tetragonal Ta₃Ga₂ (P4/mbm, tetragonal), p-type conduction by r2SCAN + spin-orbit coupling (remark: The undoped crystal's own electrons and holes change the coefficient by 10 μV/K or more up to 10²¹ per cm³ at 300 K, up to 10²¹ at 600 K and up to 10²¹ at 900 K, and the second set's often at heavier doping and lower temperature too. Those values hang on the overlap, and on giving electrons and holes the same relaxation time. HSE06 gives these bands no gap) => highest power factor over relaxation time (300 K) 1.9 ×10¹⁰ W/(m K² s), highest power factor over relaxation time (600 K) 7.8 ×10¹⁰ W/(m K² s), highest power factor over relaxation time (900 K) 16 ×10¹⁰ W/(m K² s)
RuSeS (Pmn21) by r2SCAN meta-GGA => electron Frohlich coupling 0.198, electron polaron binding 7.7 meV, electron polaron mass 0.62 m_e, hole Frohlich coupling 0.226, hole polaron binding 8.8 meV, hole polaron mass 0.92 m_e
orthorhombic Ti₄Ru₃Cu (Pmmm, orthorhombic) by r2SCAN meta-GGA => states at the Fermi level 0.62 per eV per atom
tetragonal Tl₂ZnF₄ (I4/mmm, tetragonal), ε_biax = +2% in the (001) plane by HSE06 hybrid DFT => computed smallest direct gap 5.020 eV, median energy of the optical transitions 8.795 eV, energy relative to the unstrained cell 2.220 meV/atom, mean in-plane stress, positive in tension 1.183 GPa
tetragonal IrCoNi₂Si₂ (P4mm, tetragonal), in the unit cell of IrPdNi₂Si₂ by PBEsol+DMFT => computed band gap 0.00 eV
NaCl-type tin monosulfide, at a pressure of 1.5 GPa by vdW-DF2 => volume 26.9 Å³/atom; vs experimental value: SnS (Fm-3m) at ambient pressure: volume = 24.39 Å³/atom (diffraction)
triclinic C₅H₆N₂O₅ (P1̄, triclinic), at a pressure of 2 GPa by G0W0+BSE => binding energy of the lowest direct exciton 1.697 eV, energy of the lowest bright exciton 3.985 eV, refractive index at 589 nm with excitons 1.770
tetragonal Hf₂FeRh (P4/mmm, tetragonal) by r2SCAN meta-GGA => energy of formation -0.53 eV/atom
Pt2AuIn2 (P4/mbm) by r2SCAN meta-GGA => width of hyperbolic range 0.00 eV, mean interband ε2 from 800 to 2500 nm 29
β-cesium lead bromide by HSE06 + spin-orbit coupling => undoped conductivity over relaxation time (a, 900 K) 0.00047 ×10¹⁸ per Ω m s, undoped conductivity over relaxation time (c, 900 K) 0.00068 ×10¹⁸ per Ω m s
tetragonal vanadyl molybdate (P4/n, tetragonal) by r2SCAN+U+rVV10 => bulk over shear modulus 1.03, longitudinal sound speed 4.51 km/s, transverse sound speed 2.93 km/s, mean sound speed 3.22 km/s, Debye temperature 411 K, minimum lattice thermal conductivity 1.1 W/(m K)
CrSeI (Pmmn), sheet, 2 layers by HSE06 hybrid DFT => net moment 1.00 μB/atom
orthorhombic K₂LaCdF₈ (Pmmm, orthorhombic) by r2SCAN meta-GGA => energy above hull 63 meV/atom, cohesive energy 4.23 eV/atom, density 4.06 g/cm³
monoclinic Cs₂In₂TeS₃ (Cm, monoclinic) by r2SCAN+rVV10 => volume 35.7 Å³/atom
Cu3TaTe2S2 (Cmm2), at 600 K by r2SCAN meta-GGA => lattice thermal conductivity within one 100 nm grain (a) 1.7 W/(m K), lattice thermal conductivity within one 100 nm grain (b) 1.6 W/(m K), lattice thermal conductivity within one 100 nm grain (c) 1.3 W/(m K)
rhombohedral LuLiSTe (R3̄m, rhombohedral) by r2SCAN meta-GGA (remark: without LO-TO splitting) => top optical phonon 316 cm-1
monoclinic PbCd₂Ni₂O₆ (C2/m, monoclinic) by r2SCAN+U => nearest neighbours (Ni–O) 2.06 Å, nearest neighbours (Pb–O) 2.14 Å, nearest neighbours (Cd–O) 2.27 Å
orthorhombic K₂Be₃SiAs₄ (C222, orthorhombic) by r2SCAN meta-GGA => distance to the next valence band 0.00 eV
hexagonal Si₅C (P6̄m2, hexagonal), uniaxial strain ∥ [11̄00]: -1% by HSE06 hybrid DFT => volume 16.5 Å³/atom
tetragonal ZrAuSn₂ (P4/nmm, tetragonal) by r2SCAN meta-GGA => reflectance (450 nm) 57 %, reflectance (550 nm) 60 %, reflectance (633 nm) 61 %, reflectance (650 nm) 60 %
orthorhombic BaGa₂Si₂ (Cmcm, orthorhombic) by r2SCAN meta-GGA => interband ε2 (0.5 eV) 20, interband ε2 (0.75 eV) 9.8, interband ε2 (1 eV) 9.9, interband ε2 (1.25 eV) 12, interband ε2 (1.5 eV) 13, interband ε2 (2 eV) 20
trigonal Ta₂NbRh₉ (P3̄m1, trigonal) by r2SCAN+rVV10 => density of states within about 0.4 eV of the Fermi level 0.544 states/eV per atom
monoclinic TaPt₈Ga₂ (C2/m, monoclinic) by r2SCAN meta-GGA => quadrupole coupling size (Ga) 20.7 MHz, highest NQR line (Ga) 11.0 MHz
monoclinic Na₃Sc₂PuTe₆ (C2/m, monoclinic) by r2SCAN+rVV10 => electron density of states mass 9.8 m_e, effective density of conduction states at 300 K 7.7e+20 per cm³, distance to the next conduction band of its spin 0.02 eV, hole mass 0.57 m_e, hole density of states mass 0.82 m_e, effective density of valence states at 300 K 1.9e+19 per cm³
tetragonal MgNiPt₂ (P4/mmm, tetragonal) by r2SCAN meta-GGA (remark: metallic, and in good metals electrons carry most of the heat) => bulk over shear modulus 2.22, longitudinal sound speed 4.57 km/s, transverse sound speed 2.43 km/s, mean sound speed 2.71 km/s, Debye temperature 334 K, minimum lattice thermal conductivity 0.90 W/(m K)
monoclinic Ga₂Al₃As₅ (Cm, monoclinic), uniaxial strain ∥ [100]: -1.6% by HSE03 => volume 22.8 Å³/atom
monoclinic BiThO₃ (C2/m, monoclinic) by r2SCAN meta-GGA => energy of formation -2.74 eV/atom
cubic Au₃Ge (Pm3̄m, cubic) by r2SCAN meta-GGA => density of states within about 0.2 eV of the Fermi level 0.291 states/eV per atom, Drude plasma energy (mean over directions) 6.539 eV, resistivity times mean free path, ρλ (mean over directions) 11.75 10⁻¹⁶ Ω m²
CuHgSeCl (Pbam) by r2SCAN meta-GGA => highest phonon frequency 279 cm-1, highest longitudinal phonon frequency at gamma 279 cm-1, mean phonon frequency 122 cm-1, Debye temperature of the mean phonon frequency 234 K, widest phonon gap 17 cm-1, zero point energy 22.7 meV/atom
rhombohedral LiThNSe (R3̄m, rhombohedral), sheared by +4.5% between the [112̄0] and [11̄00] axes by r2SCAN meta-GGA => lowest optical phonon at the zone centre (negative if imaginary) 82.77 cm⁻¹
Zr3Pd3Zn2Al (Amm2) by r2SCAN meta-GGA => elastic constant (C11) 154 GPa, elastic constant (C12) 125 GPa, elastic constant (C13) 126 GPa, elastic constant (C22) 210 GPa, elastic constant (C23) 106 GPa, elastic constant (C33) 206 GPa
orthorhombic GaAl₃Sb₃As (Pmm2, orthorhombic) by optB88-vdW (remark: without LO-TO splitting) => top optical phonon 335 cm-1